* TiTcRuSb [P4/nmm]: PBEsol, quasi-harmonic to first order, at constant pressure, with the electrons' part, if any molar heat capacity C_p at 300 K using the PBEsol functional 94.0 J/(mol K)
* w-BN: PBEsol direction-averaged CLTE at 300 K 1.643 ppm/°C, Grüneisen parameter at 300 K 0.831, C_p at 300 K 16.318 J/(mol K), 298.15 K entropy 6.818 J/(mol K); vs experiment: linear thermal expansion coefficient = 2.7 10⁻⁶/K (wurtzite (w-BN)), heat capacity = 16.63 J/(mol K) (wurtzite, 298 K); BN (phase not stated): standard entropy = 14.8 J/(mol K) (298 K)
* AlB2-type TiB₂ [P6/mmm, #191]: PET-OMAD-S (machine-learned potential) lowest zone-center optical phonon frequency (negative if imaginary) 503.5 cm^-1, direction-averaged CLTE at 300 K 5.693 ppm/°C, linear thermal expansion coefficient perpendicular to the c axis at 300 K 2.238 ppm/°C, α_c at 300 K 12.60 ppm/°C, Grüneisen parameter at 300 K 1.403, C_p at 300 K 44.43 J/(mol K); vs experiment: linear thermal expansion coefficient = 8.1 10⁻⁶/K (298 to 1573 K), linear thermal expansion coefficient = 5.9 10⁻⁶/K (in the basal plane, 300 K, high-temperature X-ray powder diffraction), linear thermal expansion coefficient = 8.65 10⁻⁶/K (polycrystal, along c, 298 to 1023 K, high-temperature X-ray diffraction), heat capacity = 45.6 J/(mol K) (298.15 K)
* TaW₂ [Fmmm, #69]: PET-OMAD-S (machine-learned potential) lowest zone-center optical phonon frequency (negative if imaginary) 107.2 cm^-1, direction-averaged CLTE at 300 K 5.072 ppm/°C, Grüneisen parameter at 300 K 1.578, C_p at 300 K 72.12 J/(mol K), 298.15 K entropy 104.37 J/(mol K)
* BC₂P [I4̄2d, #122]: r²SCAN, harmonic edge wavenumber ratio ν_high/ν_low for the first gap in the r2SCAN lattice vibration spectrum (1 in the absence of a gap) 1, E_ZPE (r2SCAN) 133.0 meV atom⁻¹, S_vib(298 K, r2SCAN) 22.0 J/(mol K)
* clausthalite (PbSe): PBEsol direction-averaged CLTE at 300 K 18.19 ppm/°C, Grüneisen parameter at 300 K 2.051, C_p at 300 K 50.76 J/(mol K), 298.15 K entropy 100.42 J/(mol K); vs experiment: linear thermal expansion coefficient = 19.4 10⁻⁶/K (cubic, 300 K), Grüneisen parameter = 2 (powder, 298 K, thermodynamic), heat capacity = 50.61 J/(mol K) (298.15 K), standard entropy = 102.5 J/(mol K) (298.15 K, evaluated compilation)
* Tb₂HgTl₃ [Cmmm, #65]: PBEsol, quasi-harmonic to first order, at constant pressure, with the electrons' part, if any molar heat capacity C_p at 300 K using the PBEsol functional 156.0 J/(mol K)
* KLaO₂ [Fd3̄m, #227]: PBEsol, quasi-harmonic to first order, at constant pressure, with the electrons' part, if any molar heat capacity C_p at 300 K using the PBEsol functional 92.0 J/(mol K)
* rock salt HfN: PBEsol direction-averaged CLTE at 300 K 6.045 ppm/°C, Grüneisen parameter at 300 K 1.834, C_p at 300 K 40.00 J/(mol K), 298.15 K entropy 44.08 J/(mol K); vs experiment: linear thermal expansion coefficient = 6.9 10⁻⁶/K (293 to 1373 K, porosity 3.1%), heat capacity = 40.4 J/(mol K), standard entropy = 45.2 J/(mol K) (cubic, 298 K)
* Pb2AlCl7 [Pmn21]: a learned potential, harmonic, at constant volume, on a structure that the potential relaxed and DFT didn't harmonic heat capacity at 298 K by a learned potential 232 J/(mol K)
* omeiite (OsAs2) [Pnnm]: PET-OMAD-S (machine-learned potential) lowest zone-center optical phonon frequency (negative if imaginary) 115.9 cm^-1, direction-averaged CLTE at 300 K 7.565 ppm/°C, Grüneisen parameter at 300 K 1.554, C_p at 300 K 70.08 J/(mol K), 298.15 K entropy 88.65 J/(mol K)
* CsCl-type CsBr [Pm3̄m, #221]: PBEsol direction-averaged CLTE at 300 K 49.94 ppm/°C, Grüneisen parameter at 300 K 2.220, C_p at 300 K 54.46 J/(mol K), 298.15 K entropy 114.20 J/(mol K); vs experiment: linear thermal expansion coefficient = 47.2 10⁻⁶/K (300 K), Grüneisen parameter = 2 (283 K), heat capacity = 51.8 J/(mol K) (CsCl structure, 300 K), standard entropy = 117 J/(mol K) (cubic)